DFT results

Crystal & Symmetry & System & Method & Remark & Result & measured \\
\hline
orthorhombic CsLaZnTe$_{3}$ & Cmcm & - & r2SCAN+rVV10 & - & calculated min. direct gap (incl. SOC) 1.74 eV & band gap = 2.12 eV (orthorhombic, approximate) \\
hexagonal Y$_{3}$MnGaS$_{7}$ & P6$_{3}$ & - & r²SCAN & - & Weiss temperature θ$_{W}$ -397 K & - \\
trigonal titanium diselenide (0001) contact to cubic HfPdSn(110) & - & - & r2SCAN+rVV10 with HSE06 band edges & this method failed a lab check: a barrier's change between two metals on one substrate & electron barrier height 0.124 eV; hole barrier height 0.456 eV & - \\
monoclinic NiPS & P2$_{1}$/c & - & r²SCAN & - & net magnetization 0.22 T; spin polarization at the Fermi level -15 % & - \\
SrCrO4 & I41/a & As on Cr's site & r2SCAN with HSE06 band edges & - & spectral width of the emission at T = 300 K (e⁻ capture, initial q = 0) 0.62 eV & - \\
monoclinic ZrSnF$_{6}$ & P2/c & - & r2SCAN+rVV10 & - & square root of the per-axis mean-square displacement (MSD) of Zr at 0 K 0.034 Å; square root of the per-axis mean-square displacement (MSD) of Sn at 0 K 0.041 Å; square root of the per-axis mean-square displacement (MSD) of F at 0 K 0.065 Å & - \\
triclinic K$_{3}$Ge(OH)S$_{3}$·H$_{2}$O & P-1 & sulfur vacancy, site 2i at 0.23 0.27 0.91, in equilibrium with the phases into which the crystal would decompose & r2SCAN with HSE06 band edges & further charges may be stable & defect formation enthalpy with the Fermi energy at midgap 1.68 eV & - \\
cubic PtAsP & P2$_{1}$3 & - & r²SCAN & - & largest electro-optic tensor element r$_{ij}$ 0.30 pm/V; maximum electro-optic figure of merit n³r 26.1 pm/V; maximum electro-optic figure of merit n³r/ε (ε along the field) 1.13 pm/V; refr. index 4.448 & - \\
tetragonal BaAg$_{2}$PbF$_{8}$ & I-4 & - & r²SCAN & - & splitting of the top two valence bands 0.05 eV & - \\
LaWN3 & Ama2 & - & r²SCAN & - & hull distance 30 meV/atom; energy of cohesion 6.44 eV atom⁻¹; ρ 7.29 g/cm3; formation energy E$_{f}$ calculated with spin–orbit coupling (SOC) -1.179 eV atom⁻¹ & - \\
tetragonal LuRuAsO & P4/nmm & - & HSE & - & calculated band gap 0.00 eV & - \\
Ba3Sc2O5Se & P4/mmm & - & r²SCAN & - & u$_{rms}$,∥c(Se, 298 K) 0.133 Å; rms thermal displacement of Se atoms normal to the c axis at 298 K 0.091 Å & - \\
monoclinic C$_{3}$H$_{9}$ClSi & P2$_{1}$/m & at 0.5 GPa & HSE06+D3 & - & volume per atom 10.6 A^3/atom & C3H9ClSi (P21/m) at ambient pressure: volume = 11.72 Å³/atom (157 K, diffraction) \\
trigonal Bi$_{4}$CdSe$_{7}$ & P-3m1 & - & r2SCAN+rVV10 & - & hull distance 3 meV/atom; energy of cohesion 3.02 eV atom⁻¹; ρ 7.43 g/cm3; formation energy E$_{f}$ calculated with spin–orbit coupling (SOC) -0.396 eV atom⁻¹ & - \\
tetragonal Ti$_{2}$Rh & I4/mmm & - & r²SCAN & - & a-axis length 3.050 Å; unit cell dimension c 9.808 Å; ρ 7.232 g/cm3; mean nearest-neighbour distance 2.676 Å; minimum first-shell coordination distance d$_{min}$ of Ti 2.676 Å; maximum distance from Ti to its first-shell neighbors 3.319 Å & a = 3.078, c = 9.882 Å (MoSi2 type); Ti2Rh (phase not stated): density = 6.76 g/cm³ \\
rhombohedral Zn$_{3}$InAlS$_{6}$ & R3m & - & rVV10 & - & volume per atom 21.1 A^3/atom & - \\
cubic iron(100) deposited on cubic cadmium telluride (100) & - & - & r2SCAN+rVV10 & - & minimum interfacial distance 2.67 Å; interfacial dipole shift -1.78 eV & - \\
V6OsCo & Pm-3 & - & GGA-PBEsol & - & E$_{f}$ -0.26 eV atom⁻¹ & - \\
2D heterostructure MoSi$_{2}$N$_{4}$/Mo$_{0.75}$W$_{0.25}$S$_{2}$ & - & - & r2SCAN+rVV10 with HSE06 band edges & - & CBM of the top layer relative to the bottom layer 0.515 eV & - \\
cubic TaRh$_{2}$In & Fm-3m & - & GGA-PBEsol & - & ρ 13.08 g/cm3; mean nearest-neighbour distance 2.745 Å; a-axis length 6.338 Å; avg. NN distance at the Rh site (8 neighbors) 2.745 Å & - \\
monoclinic BiIn$_{2}$AlS$_{6}$ & C2/c & - & r2SCAN with spin–orbit coupling & - & valence-band spin-splitting energy 0.00 meV; valence-band spin-splitting constant 0.00 eV Å; conduction-band spin splitting Δ$_{c}$ 0.00 meV; k-linear conduction-band spin-splitting coefficient 0.00 eV Å & - \\
monoclinic Na$_{2}$MnSiO$_{4}$(CO$_{3}$) & P2$_{1}$/m & - & r2SCAN+U & - & modulus of the manganese nuclear quadrupole coupling e²Qq/h 17.0 MHz; Mn NQR frequency ν$_{NQR}$ (highest line) 5.01 MHz; principal component of the electric field gradient at the silicon site -1.01 ×10²¹ V/m²; asymmetry parameter of the electric field gradient at Si 0.33; principal component of the electric field gradient at the carbon site 2.81 ×10²¹ V/m²; asymmetry parameter of the electric field gradient at C 0.45 & - \\
Cu2ZnB2O6 & P21/c, No. 14 & - & r²SCAN & - & hull distance 56 meV/atom; energy of cohesion 5.25 eV atom⁻¹; ρ 4.61 g/cm3 & - \\
monoclinic CsNaIn$_{2}$I$_{4}$ & P2/m & - & r²SCAN & - & r²SCAN energy gap without spin-orbit interaction 2.15 eV & - \\
In3GaP2As2 & Amm2 & - & GGA-PBEsol & - & volume per atom 25.4 A^3/atom & - \\
L10 Ni2FeGa & I4/mmm & - & r²SCAN & - & ⟨q$_{Bader}$⟩(Ni) -0.33 e; ⟨q$_{Bader}$⟩(Fe) 0.45 e; ⟨q$_{Bader}$⟩(Ga) 0.22 e & - \\
rhombohedral MgBeZn$_{2}$Te$_{4}$ & R3m & - & r²SCAN & - & electron band mass 0.15 m_0 & - \\
Na3SbS4 & I-43m & - & r²SCAN & - & high-frequency relative permittivity 4.36; vibrational part of the static dielectric constant 10.3; refr. index 2.09; birefringence δ 0.000; sub-bandgap reflectance 0.124; optical polarizability 23.3 Å³ per formula unit & - \\
tetragonal Mo$_{8}$Cr & I4/mmm & - & r²SCAN & metallic, and in good metals electrons carry most of the heat & Pugh's ductility index (B/G) 1.98; longitudinal wave velocity 6.44 km s⁻¹; sound velocity v$_{T}$ (shear mode) 3.53 km s⁻¹; Debye-averaged speed of sound 3.94 km s⁻¹; θ$_{D}$ 473 K; theoretical minimum κ$_{L}$ 1.2 W/(m·K) & - \\
hexagonal tantalum disilicide (0001) deposited on ReO3-type scandium fluoride (100), coincidence cell 2 & - & - & r2SCAN+rVV10 & - & minimum interfacial distance 2.06 Å; interfacial dipole shift -0.298 eV & - \\
monoclinic CsTl$_{2}$IrBr$_{8}$ & P2/m & - & r2SCAN+rVV10 & - & magnetic moment per atom 0.08 Bohr magnetons per atom & - \\
triclinic Ti$_{2}$Se$_{9}$ & P-1 & - & r2SCAN+rVV10 & - & nearest-neighbour Se–Se distance 2.32 Å; Ti–Se nearest-neighbor distance 2.58 Å & - \\